DFT results

half-Heusler ScPtSb
functional: PET-OMat-S (machine-learned potential)
orientation-averaged phonon thermal conductivity at 300 K: 11.09 W/(m K)
average lattice thermal conductivity of the isotopically pure crystal at 300 K: 11.16 W/(m K)

CaMg2As2 [P-3m1], +1.5% biaxial strain in the (0001) plane
functional: PET-MAD-S 1.6 (machine-learned potential)
orientation-averaged phonon thermal conductivity at 300 K: 5.877 W/(m K)
κL (⊥ c, 300 K): 6.410 W/(m K)
κph ∥ c at 300 K: 4.811 W/(m K)
average lattice thermal conductivity of the isotopically pure crystal at 300 K: 5.957 W/(m K)

K1 O2 Tl1 [R-3m]
functional: PET-MAD-S 1.6 (machine-learned potential)
orientation-averaged phonon thermal conductivity at 300 K: 4.664 W/(m K)
κL (⊥ c, 300 K): 5.349 W/(m K)
κph ∥ c at 300 K: 3.293 W/(m K)
average lattice thermal conductivity of the isotopically pure crystal at 300 K: 4.679 W/(m K)

LiZnN [F-43m], +1.5% biaxial strain in the (111) plane
functional: PET-OMAD-S+D3(BJ) (machine-learned potential)
orientation-averaged phonon thermal conductivity at 300 K: 15.62 W/(m K)
κL (⊥ c, 300 K): 15.54 W/(m K)
κph ∥ c at 300 K: 15.76 W/(m K)
average lattice thermal conductivity of the isotopically pure crystal at 300 K: 18.22 W/(m K)

CaAl2Si2-type BaMg2As2 [P-3m1]
functional: PET-OMAD-S (machine-learned potential)
orientation-averaged phonon thermal conductivity at 300 K: 4.671 W/(m K)
κL (⊥ c, 300 K): 4.887 W/(m K)
κph ∥ c at 300 K: 4.241 W/(m K)
average lattice thermal conductivity of the isotopically pure crystal at 300 K: 4.719 W/(m K)

Al4 P1 Sb3 [P-43m]
functional: PET-OMat-S (machine-learned potential)
orientation-averaged phonon thermal conductivity at 300 K: 30.28 W/(m K)
average lattice thermal conductivity of the isotopically pure crystal at 300 K: 31.23 W/(m K)

B4 MgSe, (0001) plane strained biaxially by -2%
functional: PET-OMat-S+D3(BJ) (machine-learned potential)
orientation-averaged phonon thermal conductivity at 300 K: 13.79 W/(m K)
κL (⊥ c, 300 K): 12.86 W/(m K)
κph ∥ c at 300 K: 15.66 W/(m K)
average lattice thermal conductivity of the isotopically pure crystal at 300 K: 14.61 W/(m K)

K4ZnP2 [R-3m]
functional: PET-OMAD-S (machine-learned potential)
orientation-averaged phonon thermal conductivity at 300 K: 1.027 W/(m K)
κL (⊥ c, 300 K): 1.062 W/(m K)
κph ∥ c at 300 K: 0.956 W/(m K)
average lattice thermal conductivity of the isotopically pure crystal at 300 K: 1.030 W/(m K)

wurtzite SiC, (0001) plane strained biaxially by +0.8%
functional: PET-OMat-S (machine-learned potential)
orientation-averaged phonon thermal conductivity at 300 K: 348.3 W/(m K)
κL (⊥ c, 300 K): 364.3 W/(m K)
κph ∥ c at 300 K: 316.3 W/(m K)
average lattice thermal conductivity of the isotopically pure crystal at 300 K: 387.9 W/(m K)
measured: unstrained SiC (4H, P63mc): thermal conductivity 4.9 W/(cm K) (298 K, high purity), thermal conductivity 345 W/(m K) (single crystal, along c, 300 K, semi-insulating); unstrained SiC (6H, P63mc): thermal conductivity 4.9 W/(cm K), or 490 W/(m K) (in the basal plane, 298 K)

fluorite CdF2 [Fm-3m], at 6 GPa
functional: PET-OMAD-S+D3(BJ) (machine-learned potential)
orientation-averaged phonon thermal conductivity at 300 K: 7.581 W/(m K)
average lattice thermal conductivity of the isotopically pure crystal at 300 K: 7.626 W/(m K)
measured: CdF2 (Fm-3m) at ambient pressure: thermal conductivity 4.4 W/(m K) (300 K, steady-state longitudinal heat flow)

α-B, at 2.5 GPa
functional: PET-MAD-S 1.6 (machine-learned potential)
orientation-averaged phonon thermal conductivity at 300 K: 103.6 W/(m K)
κL (⊥ c, 300 K): 96.73 W/(m K)
κph ∥ c at 300 K: 117.4 W/(m K)
average lattice thermal conductivity of the isotopically pure crystal at 300 K: 118.8 W/(m K)
measured: B (phase not stated) at ambient pressure: thermal conductivity 28.6 W/(m K) (polycrystal, 293 K), thermal conductivity 27.6 W/(m K) (300 K); B (β, R-3m) at ambient pressure: thermal conductivity 0.27 W/(cm K) (single crystal, 290 K, averaged over crystal directions)

As1 Ba2 Cl1 [R-3m]
functional: PET-OMAD-S (machine-learned potential)
remark: doubtful
orientation-averaged phonon thermal conductivity at 300 K: 1.337 W/(m K)
κL (⊥ c, 300 K): 1.634 W/(m K)
κph ∥ c at 300 K: 0.744 W/(m K)
average lattice thermal conductivity of the isotopically pure crystal at 300 K: 1.340 W/(m K)